Simulation summary

crystal; space group; case; functional; remark; highest Γ-point phonon frequency [cm⁻¹]; measured
ZnSc2Zr3; P4/mmm; -; PET-OMat-S (machine-learned potential); without LO-TO splitting; 183; -
SrNa2GeCl6; R3; -; DFT-r2SCAN; without LO-TO splitting; 233; -
TlCs4Br5; I4; -; DFT-r2SCAN; without LO-TO splitting; 86; -
NbTaSr2F14; Pm; (001) biaxial strain, ε = +1.5%; DFT-PBEsol; without LO-TO splitting; 642; -
φ-In2Ag; I4/mcm; -; BEEF-vdW; without LO-TO splitting; 141; -
AgY2Mg; P4/mmm; -; MACE-MPA-0 (machine-learned potential); without LO-TO splitting; 210; -
AgLi3Cl4; R3m; (0001) biaxial strain, ε = +2%; DFT-PBEsol; without LO-TO splitting; 395; -
In4CuNi2; R-3m; -; SevenNet-0 (machine-learned potential); without LO-TO splitting; 219; -
nickel trialuminide; Pmmm; (001) biaxial strain, ε = +1.6%; EAM (force field); without LO-TO splitting; 381; -
Sc2Sr2O5; P4/mmm; -; DFT-r2SCAN; "has imaginary modes; without LO-TO splitting"; 777; -
VCu3TeS3; R3m; -; DFT-r2SCAN; without LO-TO splitting; 444; -
YInO3; P63/mmc; -; DFT-HSE06; without LO-TO splitting; 635; YInO3 (P63cm): highest zone-centre phonon = 611 cm⁻¹ (powder, 295 K, Raman)